Crystal	Space group	Theory	Remark	Energy of formation [eV per atom]	observed
Sn3Si5	P-43m	r2SCAN	-	0.15	-
Cu4 Mg1 Sc1 Zn2	#123	r2SCAN	-	-0.16	-
Ba1 In2 La2 Se7	#55	HSEsol	-	-1.67	-
moly disilicide (MoSi2)	#123	PBEsol	-	0.11	MoSi2 (I4/mmm): formation enthalpy = -132 kJ/mol (298 K, Knudsen effusion)
scheelite-type lead molybdenum oxide	-	r²SCAN+D4	-	-2.02	formation enthalpy = -249.9 kcal/mol (298 K)
O6 Sc2 Ti1 V1	#146	HSE06	not the ground state; doubtful: it includes the strain energy of another functional's geometry	-3.34	-
Gd1 Te4 Th1	#44	r²SCAN+rVV10	-	-1.45	-
NaLaFe2O6	R32	r2SCAN	-	-2.15	-